Task: estimate the DFT (PBEsol) result for Ga3NAs2 (I-4m2, tetragonal) (ε_biax = +1.6% in the (001) plane).
Answer: atomic volume 19 Å³ per atom

Task: estimate the r2SCAN+rVV10 result for K2Zn6O7 (P4_2/mnm, tetragonal).
Answer: atomic volume 13 Å³ per atom
In the lab, K2Zn6O7 (P42nm) shows a volume of 13.20 Å³/atom (diffraction).